Simulation summary

formula, space group, system, measured, functional, result
C3H5NSe2, P-1, -, -, r²SCAN+D3(BJ), lattice constant a 5.545 Å; lattice constant b 6.792 Å; lattice constant c 8.141 Å; density 2.511 g/cm³; mean distance to the nearest neighbour 1.239 Å
wurtzite magnesium telluride, -, -, "a = 4.53, c = 7.406 Å (wurtzite, 300 K)", rVV10, lattice constant a 4.615 Å; lattice constant c 7.501 Å
phenacite (beryllium silicate), -, -, "a = 12.472, c = 8.253 Å", vdW-DF-cx, lattice constant a 12.538 Å; lattice constant c 8.288 Å
CaCo3V4O12, Im-3, -, a = 7.343 Å, r²SCAN, lattice constant a 7.320 Å; density 5.187 g/cm³; mean distance to the nearest neighbour 1.973 Å
α-NbO2, I41/a, -, "a = 13.71, c = 5.985 Å (tetragonal, superstructure cell of rutile type)", HSE, lattice constant a 13.711 Å; lattice constant c 5.938 Å
Ag2F5Sc, No. 71, 6 GPa, -, r²SCAN, lattice constant a 3.991 Å; lattice constant b 5.481 Å; lattice constant c 9.683 Å; density 5.577 g/cm³; mean distance to the nearest neighbour 2.090 Å; shortest distance from F to its first shell of neighbours 1.985 Å
manganese germanium diarsenide, No. 122, -, -, HSEsol, lattice constant a 5.818 Å; lattice constant c 10.980 Å
aluminum oxide, No. 148, -, "Al2O3 (hexagonal, R-3c): density = 3970 kg/m³, or 3.97 g/cm³", r²SCAN, lattice constant a 4.800 Å; lattice constant c 13.39 Å; density 3.801 g/cm³; mean distance to the nearest neighbour 1.846 Å
thortveitite-type scandium pyrogermanate, -, (100) plane strained biaxially by +1.5%, -, HSE, lattice constant a 6.458 Å; lattice constant b 8.850 Å; lattice constant c 4.997 Å; density 4.147 g/cm³; mean distance to the nearest neighbour 1.809 Å; shortest distance from Ge to its first shell of neighbours 1.724 Å
CoMn4Ti5, No. 123, -, -, GGA-PBEsol, lattice constant a 2.935 Å; lattice constant c 14.67 Å; density 6.808 g/cm³; mean distance to the nearest neighbour 2.531 Å
CrP4V3, No. 6, -, -, r²SCAN, lattice constant a 5.436 Å; lattice constant b 3.155 Å; lattice constant c 6.061 Å; density 5.252 g/cm³; mean distance to the nearest neighbour 2.320 Å; β of the conventional cell 90.27 °
ScTiN, Pnma, -, -, r²SCAN, lattice constant a 5.337 Å; lattice constant b 3.157 Å; lattice constant c 10.16 Å
Ba4Bi3LiO12, No. 229, "ε_[111] = +1%, uniaxial", -, HSE, lattice constant a 8.496 Å; density 7.448 g/cm³; mean distance to the nearest neighbour 2.248 Å; shortest distance from Ba to its first shell of neighbours 2.985 Å; longest distance from Ba to its first shell of neighbours 3.036 Å; mean transverse strain -0.253 %
Al5Ni, No. 12, -, -, r²SCAN, lattice constant a 4.706 Å; lattice constant b 8.297 Å; lattice constant c 4.737 Å; density 3.693 g/cm³; mean distance to the nearest neighbour 2.697 Å; β of the conventional cell 109.7 °
C8H6N2O2Te4, No. 2, 1.5 GPa, -, r²SCAN+D3(BJ), lattice constant a 3.928 Å; lattice constant b 6.712 Å; lattice constant c 11.45 Å; density 3.877 g/cm³; mean distance to the nearest neighbour 1.367 Å
HfMn3Ta2, No. 123, -, -, r²SCAN, lattice constant a 3.071 Å; lattice constant c 9.260 Å; density 13.41 g/cm³; mean distance to the nearest neighbour 2.640 Å; shortest distance between two atoms 2.615 Å
aluminum, No. 166, -, "Al (fcc, Fm-3m): density = 2.71 g/cm³", r²SCAN, lattice constant a 2.836 Å; lattice constant c 20.69 Å; density 2.799 g/cm³; mean distance to the nearest neighbour 2.817 Å
Ba6Ni5O15, No. 155, -, "a = 9.889, c = 12.867 Å", r²SCAN, lattice constant a 9.930 Å; lattice constant c 12.74 Å; density 6.218 g/cm³; mean distance to the nearest neighbour 2.036 Å; longest distance from Ba to its first shell of neighbours 3.031 Å
AlAs6In5, No. 5, "gallium atom occupying an aluminum lattice site, substitution level 1/4", -, r²SCAN, lattice constant a 6.029 Å; lattice constant b 18.10 Å; lattice constant c 6.032 Å; mean distance from the doped site to its 4 nearest neighbours 2.483 Å; change in volume per atom 0.016 %
Ag3Al2Sr, No. 191, -, -, r²SCAN, lattice constant a 5.797 Å; lattice constant c 4.257 Å
CdCoF5, No. 71, -, -, HSE, lattice constant a 3.826 Å; lattice constant b 6.549 Å; lattice constant c 8.052 Å; density 4.384 g/cm³; mean distance to the nearest neighbour 1.931 Å; shortest distance from Co to its first shell of neighbours 1.832 Å
In4Ga2As3Sb3, P1, -, -, r²SCAN, lattice constant a 4.365 Å; lattice constant b 8.773 Å; lattice constant c 9.791 Å
Ca2GaPt2, No. 2, "aluminum atom occupying a gallium lattice site, substitution level 1/6", -, r²SCAN, lattice constant a 5.669 Å; lattice constant b 5.670 Å; lattice constant c 7.772 Å; mean distance from the doped site to its 4 nearest neighbours 2.505 Å; change in volume per atom 0.184 %
CdMgO3Zn, No. 11, -, -, r²SCAN, lattice constant a 5.493 Å; lattice constant b 3.085 Å; lattice constant c 7.591 Å; density 6.457 g/cm³; mean distance to the nearest neighbour 2.134 Å; β of the conventional cell 90.20 °